DFT results

MgS4Zn3 (P-43m, #215) by WC => calculated smallest direct gap 2.422 eV [measured: Zn0.75Mg0.25S (alloy, P63mc): band gap 3.95 eV (film, 300 K, optical transmission)]
rhombohedral MoS2 (0001) covered by tetragonal ZrO2 (101) by r²SCAN+rVV10 with HSE06 band edges => valence band lineup (film measured from the substrate) -2.44 eV, conduction band lineup (film measured from the substrate) 1.84 eV